Cs2CuAuS4 (Amm2) | DFT (r2SCAN) | volumetric mass density: 3.69 g/cm³ | energy relative to competing phases: 46 meV/atom | cohesive energy of the solid: 3.26 eV atom⁻¹
Hf2Br6Cl (C2/m, No. 12) | r²SCAN+rVV10 (remark: the crystal is unstable) | ΔE for Br(s) release: 1.75 eV atom⁻¹
BiAc2I2 (R-3m, No. 166) | optB86b-vdW | average volume per atom: 43.0 Å^3/atom
PdZnAs (P-62m) | DFT (r2SCAN) | net magnetic moment μ: 0.00 Bohr magnetons per atom
norrishite (Mn2LiKSi4O12) | r²SCAN+U | frozen-geometry energy gain of ferromagnetic over antiparallel order: -61.7 meV per magnetic atom | Δ(E_↑↓ − E_↑↑) per 1% increase in cell volume: 0.47 meV per magnetic atom | ratio of local moment magnitudes in the ferromagnetic state to those in the antiferromagnetic state: 1.01 | excess volume ΔV/V of the FM configuration over the antiparallel configuration: 0.11 %
hexagonal FeCuO2 | DFT (r2SCAN) | average volume per atom: 11.3 Å^3/atom; vs experimental value: volume = 11.42 Å³/atom (diffraction)
Ga-doped Si (10^20.3 cm⁻³) grown at 850 °C | r²SCAN | base-10 logarithm of the hole concentration per cm³: 20.30 | acceptor level EA: 0.0398 eV | supersaturation (μ − μ_sat): 0.145 eV
MoSeTe (P-6m2) | MACE-MPA-0+D3(BJ) (machine-learned potential) | average volume per atom: 22.3 Å^3/atom
B2NP (Amm2) | PET-MAD-S 1.6+D3(BJ) (machine-learned potential) | bulk elastic modulus: 173 GPa
BiAs (R3m, No. 160) | vdW-DF-cx | volumetric mass density: 8.61 g/cm³ | N(EF): 0.03 per eV per atom
AlTc3MoB4 (Pmm2, No. 25) | DFT (r2SCAN) | average volume per atom: 10.3 Å^3/atom
HfSiC2 (P3m1) | GLLB-SC | computed energy gap: 2.39 eV
SnS2 (Pmmn, No. 59) | HSE06+D3 | average volume per atom: 22.0 Å^3/atom
SnGaZr (Cmmm, No. 65) | DFT (r2SCAN) | volumetric mass density: 7.52 g/cm³ | energy relative to competing phases: 58 meV/atom | cohesive energy of the solid: 4.40 eV atom⁻¹ | N(EF): 0.28 per eV per atom
Ba2PCl (R-3m, No. 166), -1.5% biaxial strain parallel to (10-10) | AM05 | average volume per atom: 34.5 Å^3/atom; vs experimental value: unstrained Ba2PCl (R-3m): volume = 35.15 Å³/atom (diffraction)
Lu2CaTe2Br4 (C2/m, No. 12) | hybrid DFT (HSE06) | computed smallest direct gap: 2.72 eV